DFT results

r²SCAN + SOC gives orthorhombic CuCoPtS₄ [Imma] (remark: The undoped crystal's own electrons and holes change the coefficient by 10 μV/K or more up to 10¹⁹ per cm³ at 600 K and up to 10²⁰ at 900 K, and the second set's often at heavier doping and lower temperature too. Those values, of which some even have their sign reversed, hang on the gap, and on giving electrons and holes the same relaxation time. r2SCAN usually makes a gap too narrow. HSE06 gives these bands a gap of 1.16 eV) an undoped thermopower S at 600 K with relaxation time inversely proportional to the DOS of -523 μV/K and an undoped thermopower S at 900 K with relaxation time inversely proportional to the DOS of -362 μV/K.
r²SCAN gives cubic MgNiPtIn [F4̄3m] a ΔHf of -0.47 eV per atom.
r²SCAN gives rhombohedral scandium aluminate (ScAlO₃) [R3̄] (remark: without LO-TO splitting) a highest optical phonon frequency at Γ of 709 cm-1.
r²SCAN+rVV10 with HSE06 band edges gives La₄Ti₃O₁₂(011̄2) on top of InSe(0001) [P6₃/mmc] a band offset VBM(La₄Ti₃O₁₂) − VBM(InSe) of 0.118 eV and a band offset CBM(La₄Ti₃O₁₂) − CBM(InSe) of 3.49 eV.
r²SCAN predicts that monoclinic CaLa₂TiO₆ [P2₁/c] has a distance between the nearest titanium and oxygen atoms of 1.96 Å, a distance between the nearest calcium and oxygen atoms of 2.29 Å and a distance between the nearest lanthanum and oxygen atoms of 2.38 Å.
r²SCAN+rVV10 gives orthorhombic LiGe₂Br₅ [Imm2] a V/N of 27.7 Å3/atom.
r²SCAN+rVV10 gives β-mercury peroxide an electron effective mass mn* (density of states) of 0.96 m_0, a NC (300 K) of 2.4e+19 per cm³, a gap to the next-higher conduction band of 1.65 eV, a hole effective mass mp* of 1.1 m_0, a hole density-of-states effective mass of 1.4 m_0 and a Nv at 300 K of 4.2e+19 per cm³.
HISS gives a (010)-oriented surface of orthorhombic Pd₄Ni₂Ge₂Si [Amm2] (film 10.9 angstroms in thickness) an electron work function of 4.63 eV.
In experiments on CaFe3Ti4O12 (Im-3), the ordered moment is 3.78 μB (for Fe, 1.5 K, neutron powder diffraction). r²SCAN+U gives cubic CaFe₃Ti₄O₁₂ [Im3̄] (remark: the magnetic order is undecided) a maximum magnetic moment on an individual atom of 3.42 μB, a magnetization of 0.67 T and an energy of the lowest non-ferromagnetic order relative to the ferromagnetic state of 0.0 meV per magnetic atom.
r²SCAN gives monoclinic Co₇NiP₄ [Pm] an elastic tensor component C46 of 2.6 GPa.
r²SCAN gives ScZr2TiO [P4/mmm] an elastic tensor component C11 of 202 GPa, an elastic tensor component C12 of 86.6 GPa, an elastic tensor component C13 of 83.0 GPa, an elastic tensor component C33 of 185 GPa, an elastic tensor component C44 of 82.3 GPa and an elastic tensor component C66 of 86.6 GPa.
r²SCAN gives monoclinic Sc₄Cr₂Ga₃C₃ [C2/c] a scandium 3d density of states at the Fermi energy per eV per scandium atom of 0.31, a chromium 3d density of states at the Fermi energy per eV per chromium atom of 0.67, a gallium 4s density of states at the Fermi energy per eV per gallium atom of 0.029, a gallium 4p density of states at the Fermi energy per eV per gallium atom of 0.21 and a carbon 2p density of states at the Fermi energy per eV per carbon atom of 0.091.
HSE06 predicts that the (101) surface of MgZrN2 [I41/amd] (8.0 Å film) has a calculated E_gap of 2.71 eV.
LDA predicts that tetragonal PdGaIn₄ [P4/mmm] (remark: doubtful) has a mean density of states in a window of roughly ±0.2 eV centred on EF of 0.326 states/eV per atom.
r²SCAN gives tetragonal MgZrGa₂ [P4/mmm] an elastic tensor component C11 of 175 GPa, an elastic tensor component C12 of 35.4 GPa, an elastic tensor component C13 of 57.3 GPa, an elastic tensor component C33 of 189 GPa, an elastic tensor component C44 of 65.9 GPa and an elastic tensor component C66 of 70.6 GPa.
r²SCAN+rVV10 gives CsKCd2Sb2 [P-3m1] an energy above the convex hull of 21 meV/atom, a cohesive energy of 2.16 eV per atom, a mass density of 4.86 g/cc and a formation energy E_f calculated with spin–orbit coupling (SOC) of -0.507 eV per atom.
r²SCAN with HSE06 band edges predicts that interstitial Si in CdSiP2 [I-42d] (remark: further charges may be stable) has a charge-state transition level (+4/+3) referenced to the VBM of 0.06 eV, a charge-state transition level (+4/+3) under the CBM of 1.95 eV, a charge-state transition level (+3/+2) referenced to the VBM of 0.32 eV, a charge-state transition level (+3/+2) under the CBM of 1.69 eV, a charge-state transition level (+2/0) referenced to the VBM of 1.05 eV and a charge-state transition level (+2/0) under the CBM of 0.96 eV.
r²SCAN predicts that monoclinic ScMgAg₄ [C2/m] has a magnitude of the Mg quadrupole coupling constant of 2.82 MHz and a frequency of the uppermost Mg NQR line of 0.846 MHz.
r²SCAN gives SrPdGa2Ge [Imm2] a plasma frequency of 4.80 eV, an RMS Fermi velocity of 7.84 ×10⁵ m/s, an interconnect figure of merit ρλ of 17.1 ×10⁻¹⁶ Ω m², a minimum plasma energy ħω_p of 4.64 eV, an ωp,max of 5.03 eV and an electrical resistivity times electron mean free path (ρ·λ) for transport along the best axis of 15.6 ×10⁻¹⁶ Ω m².
r²SCAN shifted to the HSE06 gap gives trigonal Ba₃MgPu₂O₉ [P3̄m1] a lowest photon energy with direct absorption coefficient α_dir ≥ 1 μm⁻¹ of 2.93 eV, a calculated E_onset − Eg of 0.02 eV, a lowest photon energy with direct absorption coefficient α_dir ≥ 10 μm⁻¹ of 3.82 eV, an α at 589 nm (direct transitions only) of 0.00 per μm and an ideal solar cell efficiency for a 0.5 μm thick absorber with direct absorption only of 4.2 %.
r²SCAN predicts that orthorhombic Ag₂GeTe₂Se [Cmc2₁] has a mass density of 5.861 g/cc, a mean NN distance of 2.561 Å, an a of 13.26 Å, a lattice parameter b of 7.536 Å, a cell length c of 7.061 Å and an average Se-site bond length (4 nearest neighbors) of 2.586 Å.
r²SCAN gives monoclinic LaPt₃Si₂ [C2/m] a ΔHf of -1.04 eV per atom.
HSE06 + SOC predicts that cubic BaPtGe [P2₁3] has a thermoelectric power of the undoped crystal at 300 K of 6 μV/K, a thermoelectric power of the undoped crystal at 600 K of 12 μV/K and a thermoelectric power of the undoped crystal at 900 K of 17 μV/K.
r²SCAN+rVV10 gives monoclinic ZnBeTe₂ [Cm] an elastic tensor component C44 of 30.7 GPa, an elastic tensor component C55 of 37.4 GPa, an elastic tensor component C66 of 27.3 GPa, an elastic tensor component C15 of 11.8 GPa, an elastic tensor component C25 of -4.7 GPa and an elastic tensor component C35 of -3.5 GPa.
r²SCAN+rVV10 predicts that monoclinic MgBi [C2/m] has a bismuth 6s density of states at the Fermi energy per eV per bismuth atom of 0.016 and a bismuth 6p density of states at the Fermi energy per eV per bismuth atom of 0.47.
r²SCAN+rVV10 predicts that monoclinic (NH₄)₂C₄N₁₂ [C2/m] has an energy offset between the first and second valence bands of 0.74 eV.
HSE06 + SOC predicts that hexagonal W₂Se₃S [P6̄m2] has a thermoelectric power of the undoped crystal at 600 K of -146 μV/K and a thermoelectric power of the undoped crystal at 900 K of -101 μV/K.
r²SCAN gives Sb in contact with CdTe(110) an interfacial energy of 0.52 J/m².
r²SCAN gives tetragonal ScZr₂Ga₂ [P4/mbm] a T_ord (mean field) of 115 K, a ΘCW of 114 K and a magnon energy bandwidth of 340 meV.
r²SCAN predicts that rhombohedral CoPt₃Cu [R3m] has a modulus of rigidity of 90 GPa and an E of 238 GPa.
HSE06 predicts that RbLi2BN2 [I4/mmm] has a calculated E_gap of 4.45 eV.
r²SCAN + SOC gives rhombohedral Sc₂Co₃Ru [R3̄m] a Co orbital moment for magnetization along the c axis of 0.082 μB and an orbital moment of Co for a-axis magnetisation of 0.088 μB.